BeMoO₄ (beryllium molybdate) in #82 by r2SCAN -> atomic volume 19.2 Å³/atom
Cu3Sb in Fm-3m by MS2 -> atomic volume 14.3 Å³/atom
ZnSe (zinc selenide), uniaxial strain ε = +2% along [001] by PET-OMat-S (machine-learned potential) -> atomic volume 23.8 Å³/atom [lab value: unstrained ZnSe (F-43m): volume 22.55 Å³/atom (diffraction)]
CdTiO₃ (cadmium titanate) in #161 by r2SCAN -> atomic volume 11.3 Å³/atom [lab value: CdTiO3 (Pna21): volume 11.03 Å³/atom (diffraction)]
rhombohedral cesium germanium bromide by PBEsol+D3 (remark: doubtful: this method may have relaxed the cell to another structure than the given one) -> atomic volume 32.6 Å³/atom
Cs2ZrCl6 in Fm-3m by r2SCAN -> atomic volume 32.0 Å³/atom [lab value: volume 31.31 Å³/atom (diffraction)]
NaAcS2 in P3m1 by r2SCAN -> atomic volume 28.1 Å³/atom
Heusler SnPd₂Y by PET-OMAD-S (machine-learned potential) -> atomic volume 18.7 Å³/atom [lab value: volume 18.96 Å³/atom (diffraction)]
B₂NP in #115, uniaxial strain ε = +1.5% along [001] by GFN1-xTB (tight binding) -> atomic volume 8.9 Å³/atom
spinel MgSc2Se4 in Fd-3m by HSE06 -> atomic volume 24.9 Å³/atom
3C-SiC in F-43m, +2% uniaxial strain along [110] by PET-MAD-S 1.6 (machine-learned potential) -> atomic volume 10.5 Å³/atom [lab value: unstrained SiC (F-43m): volume 10.35 Å³/atom (diffraction)]
anatase-type tin dioxide by r2SCAN+rVV10 -> atomic volume 13.5 Å³/atom [lab value: SnO2 (P42/mnm): volume 11.92 Å³/atom (diffraction)]
Cu (copper), under 3 GPa by PET-OMAD-S (machine-learned potential) -> atomic volume 11.1 Å³/atom [lab value: Cu (Fm-3m) at ambient pressure: volume 11.58 Å³/atom (diffraction)]
rhodium niobium oxide RhNbO₄ in #109 by r2SCAN -> atomic volume 11.2 Å³/atom
silver copper antimonide AgCuSb₂ in #164 by PBEsol -> atomic volume 20.9 Å³/atom
Ag2CdI4 in I-42m by r2SCAN+rVV10 -> atomic volume 36.6 Å³/atom
antifluorite lithium selenide by PBEsol -> atomic volume 17.5 Å³/atom [lab value: volume 18.05 Å³/atom (diffraction)]
rutile GeO2 in P42/mnm by PBEsol -> atomic volume 9.4 Å³/atom [lab value: volume 9.21 Å³/atom (diffraction)]
ZnSrPH in #129 by HSE06 -> atomic volume 18.0 Å³/atom
BaTiS₃ (barium titanium sulfide) in #20 by r2SCAN+rVV10 -> atomic volume 22.8 Å³/atom [lab value: BaTiS3 (P63/mmc): volume 22.92 Å³/atom (diffraction)]
fluorite-type cobalt disilicide in #225, uniaxial strain ε = +1% along [110] by PBEsol -> atomic volume 12.5 Å³/atom [lab value: unstrained CoSi2 (Fm-3m): volume 12.87 Å³/atom (diffraction)]
Pt-Ag compound PtAg₃ in #47 by PET-MAD-S 1.6 (machine-learned potential) -> atomic volume 16.8 Å³/atom
antiperovskite MgCNi₃ by PET-OMAD-S (machine-learned potential) -> atomic volume 10.7 Å³/atom
ordered Hf₀.₅Zr₀.₅N in #166 by r2SCAN -> atomic volume 11.8 Å³/atom